First-principles data

Cs2SrTa2O7 in R-3m; HSE06; computed band gap: 5.33 eV
Y2O2Se in P-3m1; r2SCAN+rVV10; computed band gap: 2.53 eV
Ni4PdGaAs in P4/mmm; r2SCAN; computed band gap: 0.00 eV
LiMoO2 in P-1; HSE06; computed band gap: 1.82 eV
γ-Mg2SiO4, 7.5 GPa; revTPSS; computed band gap: 5.37 eV [experiment: Mg2SiO4 (forsterite, Pnma) at ambient pressure: band gap 8.7 eV (300 K, normal-incidence specular reflectance)]
rock-salt CaSe, 4 GPa; PBEsol; computed band gap: 1.68 eV [experiment: CaSe (NaCl type, Fm-3m) at ambient pressure: band gap 3.85 eV (single crystal, 2 K, indirect, X conduction band to Gamma valence band)]
Ba2SbNbTe6 in P-3m1; r2SCAN (remark: doubtful: so small a gap may close between the k-points); computed band gap: 0.02 eV
otavite (CdCO3) in R-3c; HSE06@PBE; computed band gap: 4.37 eV
Pb2SnSe3 in P-3m1, 2 GPa; PBEsol; computed band gap: 0.00 eV [experiment: Pb2SnSe3 (alloy, Fm-3m): band gap 0.1 eV (film, doped, 2 K, infrared Landau-level magneto-spectroscopy)]
HfPtSe4 in P2/m; LDA (remark: doubtful: the gap is so narrow that the bands may be crossed or inverted); computed band gap: 0.04 eV
ordered Cd0.5Hg0.5S0.5Se0.5 in P3m1; HSE06+D3(BJ); computed band gap: 0.81 eV
bcc Ta, 4 GPa; WC; computed band gap: 0.00 eV [experiment: Ta (Im-3m) at ambient pressure: band gap 0 eV (a metal, no gap)]